DFT results

Q: What does DFT (r2SCAN) give for monoclinic Cs$_6$TlGaSb$_4$ (P2$_1$/m)?
A: The volume is 50.8 Å³ per atom.

Q: What does r²SCAN+rVV10 give for hexagonal Cs$_3$Rh$_2$Br$_9$ (P6$_3$/mmc)?
A: The volume is 31.8 Å³ per atom.

Task: estimate the r²SCAN+rVV10 result for monoclinic C$_{14}$H$_{12}$MnN$_6$O$_6$ (P2$_1$/c).
Answer: volume 9.1 Å³ per atom

Task: estimate the r²SCAN+rVV10 result for cubic MgCr$_2$S$_4$ (Fd$\bar{3}$m).
Answer: volume 18.7 Å³ per atom

Measurements on EuRh2 (Fd-3m) find a volume of 17.73 Å³/atom (diffraction).
Q: What does BEEF-vdW give for cubic EuRh$_2$ (Fd$\bar{3}$m)?
A: The volume is 19.0 Å³ per atom.

Task: estimate the DFT (r2SCAN) result for orthorhombic Ca$_3$Ta$_2$O$_8$ (Cmce).
Answer: volume 15.2 Å³ per atom

Q: What does r²SCAN+U give for rhombohedral Cu$_3$MgFe$_2$O$_8$ (R$\bar{3}$m)?
A: The volume is 10.2 Å³ per atom.

Q: What does DFT (r2SCAN) give for monoclinic CuCo$_2$Cr$_6$Se$_{12}$ (C2/m)?
A: The volume is 19.1 Å³ per atom.